According to r2SCAN+U+rVV10, K2PbVCl6 (space group #2) has an energy above hull of 47 meV/atom, a density of 3.30 g/cm³ and a formation energy with spin-orbit coupling of -1.742 eV/atom.
At the r2SCAN meta-GGA level, Ti7Ta2O7N2 (311) (space group #38) shows a surface energy of 1.97 J/m².
At the r2SCAN+rVV10 level, zinc blende GeSi (space group #216) shows a bulk modulus of 86 GPa.
As measured, TiB2 (P6/mmm) has a C33 of 432 GPa (single crystal, dynamic resonance), a C44 of 260 GPa (single crystal, dynamic resonance) and a C66 of 299 GPa (single crystal, 300 K, rectangular parallelepiped resonance). According to DFT (PBEsol), AlB2-type titanium diboride has an elastic constant C33 of 472 GPa, an elastic constant C44 of 276 GPa and an elastic constant C66 of 302 GPa.
At the r2SCAN meta-GGA level, Ti10Ta5C12 (space group #146) shows a formation energy of -0.91 eV per atom.
At the r2SCAN with HSE06 band edges level, Ru on O-terminated diamond(001) (remark: this method failed its lab check) shows an electron barrier of 3.30 eV and a hole barrier of 1.99 eV.
At the r2SCAN meta-GGA level, La3PtSi3 (space group #44) shows a bulk modulus of 75 GPa.
According to WC, U2Ni2In (space group P4/mbm) has a net magnetic moment of 0.46 μB per atom.
At the r2SCAN with spin–orbit coupling level, YFeSbO6 (space group P312) shows a spin magnetisation of 0.42 T.
According to r2SCAN+rVV10, In2Bi (space group #194) has a wavelength (dip in reflectance) of 650 nm and a reflectance (dip in reflectance) of 74 %.
According to r2SCAN+U, a neutral V_Ca center in CaNi2O4 (space group #13) (2e site (0, 0.14, 0.25), under Ca-rich conditions) has a formation energy of 7.59 eV.
At the r2SCAN meta-GGA level, Y3Pt7Ag2 (space group #166) shows an absorption of a small sphere in water (400 to 700 nm) of 15 μm²/μm³ and an absorption of a small sphere in water (700 to 1350 nm) of 4.5 μm²/μm³.